Calculated properties

HSEsol predicts that a slab model of the (11-20) surface of Cu1 Sr1 (about 8 Å thick) (remark: doubtful: this k-mesh is coarse for a metal) has a work function φ of 2.76 eV.
r²SCAN predicts that Ge1 Rh2 Sr1 (space group Cmcm) has a ⟨V_Bader⟩(Sr) of 17.7 Å^3, a ⟨V_Bader⟩(Rh) of 22.4 Å^3 and a ⟨V_Bader⟩(Ge) of 16.7 Å^3.
r²SCAN predicts that TlBiS2 (thallium bismuth sulfide) (space group R-3m) has a volume per atom of 27.3 Å3/atom. Measurements on it find a volume of 26.59 Å³/atom (295 K, diffraction).
r²SCAN gives O17 P6 Sr2 (space group P21) an electronic dielectric constant of 2.51, a phonon contribution to the static permittivity of 3.76, a refractive index n of 1.59, a birefringence Δn of 0.008, a reflectivity below the band gap of 0.051 and an electronic contribution to the polarizability of 26.6 Å³ per formula unit.
HSE predicts that Bi1 Sc1 Te3 (space group R3m) (remark: without spin-orbit coupling) has a calculated Eg of 1.29 eV.
r²SCAN gives Ag1 La1 Pd1 Sn2 (space group P4/nmm) an unscreened intraband plasma energy of 4.74 eV, a lowest bare plasma energy over all polarisations of 3.84 eV, a position of the lowest plasmon resonance of 12.07 eV, a localised surface plasmon Q factor (−ε1/ε2) for 633 nm light of 0.09, an αs (opaque sample) of 44 % and a luminous transmittance of a 10 nm thick film of 32 %.
HSE06+SOC predicts that As1 Ca2 (space group I4/mmm) has an intrinsic S at 300 K of -296 μV/K, an intrinsic S at 600 K of -178 μV/K and an intrinsic S at 900 K of -142 μV/K.
r²SCAN predicts that ordered Cd0.5Mg0.5S0.75Se0.25 (space group Pmm2) (at 2 GPa) has a lowest optical-branch frequency at the BZ center (negative for an imaginary mode) of 44.13 1/cm, a mean electronic dielectric constant ε∞ of 4.696 and a direction-averaged n(0) of 2.167.
r2SCAN+rVV10 predicts that CsHf2Br9 (space group P2/c) has a Pugh ratio (K/G) of 1.65, a compressional wave velocity of 2.19 km/s, a transverse wave speed cT of 1.27 km/s, an average sound velocity of 1.41 km/s, a characteristic Debye temperature Θ of 130 K and a minimum phonon thermal conductivity of 0.25 W/mK.
r2SCAN+rVV10 gives RbAgYBr6 (space group C2) a net spin moment of 0.00 μB/atom.
r²SCAN predicts that the (100) surface of Zr2WO4(PO4)2 (space group Pbcn) (ending in O over O, O and P, from the bulk band edges) has a surface electron affinity of 4.30 eV.
r²SCAN gives Al2 In1 Sb3 (space group I-4m2) a volume per atom of 31.3 Å3/atom.
GGA-PBEsol gives Bi2O3 (bismuth oxide) (space group Fdd2) a lowest optical-branch frequency at the BZ center (negative for an imaginary mode) of 15.85 1/cm, a mean electronic dielectric constant ε∞ of 5.089 and a direction-averaged n(0) of 2.256. Experiment gives Bi2O3 (P21/c) a refractive index of 2.45 (at 589 nm).
r2SCAN with HSE06 band edges predicts that Si(001) covered by YGe has an n-type SBH of 0.281 eV and a p-type SBH of 0.838 eV.
GGA-PBEsol predicts that Ni2 Ru1 W1 (space group I-4m2) has a C13 of 241.6 GPa, a C33 of 433.7 GPa, a C44 of 149.6 GPa, a Voigt-Reuss-Hill Poisson ratio ν_VRH of 0.323, a longitudinal sound speed in the polycrystalline material of 5.793 km/s and a S-wave velocity of the polycrystalline material of 2.960 km/s.
r2SCAN+SOC gives free holes in ordered Mg0.75Cd0.25Te (space group P-4m2) a thermoelectric power (TEP) at 900 K with doping of 1e+18 per cubic centimetre of 680 μV/K, a thermoelectric power (TEP) at 900 K with doping of 1e+19 per cubic centimetre of 482 μV/K, a thermoelectric power (TEP) at 900 K with doping of 1e+20 per cubic centimetre of 287 μV/K and a thermoelectric power (TEP) at 900 K with doping of 1e+21 per cubic centimetre of 123 μV/K.